Calculated properties

1. Li$_{2}$CeP$_{2}$ (P-3m1), at 300 kelvin: DFT (r2SCAN) intragranular κ$_{lat}$ along the a axis (grain size 100 nm) 6.6 W/(m K), lattice thermal conductivity along the b axis within a single 100 nm grain 6.6 W/(m K), lattice thermal conductivity κ$_{L}$ of an individual 100 nm crystallite along the c axis 2.6 W/(m K)
2. GaAlN2 (P3m1): PBEsol on HSE06 bands with spin–orbit coupling 300 K electron mobility averaged over x, y and z 1156 cm²/(V s), μ$_{e}$,ab (300 K) 1235 cm²/(V s), electron mobility (∥ c, 300 K) 997.9 cm²/(V s); vs observed: Al0.5Ga0.5N (alloy, P63mc): electron mobility = 33.6 cm²/(V s) (film, doped, 1.4e+18 carriers per cm³, 295 K, Hall mobility, van der Pauw Hall effect), electron mobility = 74 cm²/(V s) (film, 4.4e+18 carriers per cm³, n-type, Si-In co-doped)